{"formula": "monoclinic Co3 Se2 Te2", "sg": "No. 12", "xc": "r2SCAN+rVV10", "volume [Å³/atom]": 18.1}
{"formula": "rock-salt caesium fluoride", "sg": "No. 225", "case": "at 3 GPa", "xc": "PET-OMAD-S (machine-learned potential)", "remark": "without LO-TO splitting", "highest zone-center phonon frequency [cm-1]": 150, "measured": "CsF (Fm-3m): highest zone-centre phonon 127 cm⁻¹ (film, far-infrared transmission)"}
{"formula": "rock-salt NaCl", "xc": "DFT-PBEsol", "bulk modulus [GPa]": 26, "measured": "bulk modulus 25 GPa (rocksalt, adiabatic)"}
{"formula": "zinc-blende beryllium monosulfide", "xc": "AM05", "shear modulus (Hill average) [GPa]": 65.98, "Young's modulus (Hill average) [GPa]": 160.5, "elastic constant C11 [GPa]": 157.6, "elastic constant C12 [GPa]": 62.77, "elastic constant C44 [GPa]": 82.33}